Simulation summary

Compound & Space group & experimental value & Functional & Result \\
\hline
KTlSn2F6 & C2/c & - & r²SCAN & principal component of the electric field gradient at the potassium site 0.85 ×10²¹ V/m²; K-site field-gradient asymmetry parameter 0.21; K NQCC (absolute value) 1.24 MHz; highest-frequency K NQR line 0.626 MHz; principal component of the electric field gradient at the thallium site 5.04 ×10²¹ V/m²; Tl-site field-gradient asymmetry parameter 0.32 \\
tetragonal Ag2 F6 Ru1 & #128 & - & r²SCAN & principal component of the electric field gradient at the silver site 9.23 ×10²¹ V/m²; Ag-site field-gradient asymmetry parameter 0.47; principal component of the electric field gradient at the ruthenium site 18.6 ×10²¹ V/m²; Ru-site field-gradient asymmetry parameter 0.00; Ru NQCC (absolute value) 207 MHz; highest-frequency Ru NQR line 62.0 MHz \\
C9H16O5Si2 & C2/c & - & r2SCAN+rVV10 & principal component of the electric field gradient at the silicon site -4.29 ×10²¹ V/m²; Si-site field-gradient asymmetry parameter 0.42 \\
MgF2 & Pa-3 & MgF2 (P42/mnm): field gradient asymmetry = 0.32 (for Mg, at the Mg site, by nuclear magnetic resonance, on a powder), quadrupole coupling = 3.51 MHz (for Mg, for ²⁵Mg, by nuclear magnetic resonance, on a powder) & r²SCAN & principal component of the electric field gradient at the magnesium site 1.36 ×10²¹ V/m²; Mg-site field-gradient asymmetry parameter 0.00; Mg NQCC (absolute value) 6.54 MHz; highest-frequency Mg NQR line 1.96 MHz; principal component of the electric field gradient at the fluorine site -4.88 ×10²¹ V/m²; F-site field-gradient asymmetry parameter 0.00 \\
Zr$_2$VMn$_3$ & R-3m & - & r²SCAN & principal component of the electric field gradient at the zirconium site -1.78 ×10²¹ V/m²; Zr-site field-gradient asymmetry parameter 0.00; Zr NQCC (absolute value) 7.56 MHz; highest-frequency Zr NQR line 2.27 MHz; principal component of the electric field gradient at the vanadium site -2.35 ×10²¹ V/m²; V-site field-gradient asymmetry parameter 0.00 \\
BaAuSn & Imm2 & - & r²SCAN & principal component of the electric field gradient at the tin site 11.6 ×10²¹ V/m²; Sn-site field-gradient asymmetry parameter 0.07 \\
TiV3C & Pnma & - & r²SCAN & principal component of the electric field gradient at the titanium site 1.26 ×10²¹ V/m²; Ti-site field-gradient asymmetry parameter 0.37; Ti NQCC (absolute value) 7.52 MHz; highest-frequency Ti NQR line 1.59 MHz; principal component of the electric field gradient at the carbon site 0.44 ×10²¹ V/m²; C-site field-gradient asymmetry parameter 0.22 \\
SrRh$_2$GaSi & P4/nmm & - & r²SCAN & principal component of the electric field gradient at the strontium site 2.45 ×10²¹ V/m²; Sr-site field-gradient asymmetry parameter 0.00; Sr NQCC (absolute value) 18.1 MHz; highest-frequency Sr NQR line 3.01 MHz; principal component of the electric field gradient at the gallium site -1.66 ×10²¹ V/m²; Ga-site field-gradient asymmetry parameter 0.00 \\
TiSnS$_3$ & P2$_1$/m & - & r2SCAN+rVV10 & principal component of the electric field gradient at the titanium site -1.10 ×10²¹ V/m²; Ti-site field-gradient asymmetry parameter 0.34; Ti NQCC (absolute value) 6.56 MHz; highest-frequency Ti NQR line 1.39 MHz; principal component of the electric field gradient at the tin site 9.53 ×10²¹ V/m²; Sn-site field-gradient asymmetry parameter 0.89 \\
RbAgH$_2$Cl$_4$ & I222 & - & r2SCAN+rVV10 & principal component of the electric field gradient at the rubidium site 2.98 ×10²¹ V/m²; Rb-site field-gradient asymmetry parameter 0.24; Rb NQCC (absolute value) 9.60 MHz; highest-frequency Rb NQR line 4.85 MHz; principal component of the electric field gradient at the silver site 7.99 ×10²¹ V/m²; Ag-site field-gradient asymmetry parameter 0.49 \\
Sc$_2$MgAg & P4/mmm & - & r²SCAN & principal component of the electric field gradient at the scandium site 0.70 ×10²¹ V/m²; Sc-site field-gradient asymmetry parameter 0.00; Sc NQCC (absolute value) 3.71 MHz; highest-frequency Sc NQR line 0.796 MHz; principal component of the electric field gradient at the magnesium site 0.66 ×10²¹ V/m²; Mg-site field-gradient asymmetry parameter 0.00 \\
FeNiPt$_2$ & I4/mmm & - & r²SCAN & principal component of the electric field gradient at the iron site -2.16 ×10²¹ V/m²; Fe-site field-gradient asymmetry parameter 0.00; principal component of the electric field gradient at the nickel site 2.62 ×10²¹ V/m²; Ni-site field-gradient asymmetry parameter 0.00; Ni NQCC (absolute value) 10.3 MHz; highest-frequency Ni NQR line 5.13 MHz \\
Sc$_8$PdGa$_2$ & C2/m & - & r²SCAN & principal component of the electric field gradient at the palladium site -4.85 ×10²¹ V/m²; Pd-site field-gradient asymmetry parameter 0.03; Pd NQCC (absolute value) 77.3 MHz; highest-frequency Pd NQR line 23.2 MHz; principal component of the electric field gradient at the gallium site 3.81 ×10²¹ V/m²; Ga-site field-gradient asymmetry parameter 0.23 \\
ordered Hf$_{0.5}$Zr$_{0.5}$Pd$_2$Zn & P4/mmm & - & r²SCAN & principal component of the electric field gradient at the hafnium site 0.81 ×10²¹ V/m²; Hf-site field-gradient asymmetry parameter 0.00; Hf NQCC (absolute value) 66.2 MHz; highest-frequency Hf NQR line 14.2 MHz; principal component of the electric field gradient at the zirconium site 0.06 ×10²¹ V/m²; Zr-site field-gradient asymmetry parameter 0.00 \\
CaYGa & Pnma & - & r²SCAN & principal component of the electric field gradient at the gallium site 2.58 ×10²¹ V/m²; Ga-site field-gradient asymmetry parameter 0.58; Ga NQCC (absolute value) 10.7 MHz; highest-frequency Ga NQR line 5.62 MHz \\
Ba$_3$CoC$_4$ & C2/m & - & r²SCAN & principal component of the electric field gradient at the cobalt site -18.2 ×10²¹ V/m²; Co-site field-gradient asymmetry parameter 0.23; Co NQCC (absolute value) 184 MHz; highest-frequency Co NQR line 39.3 MHz \\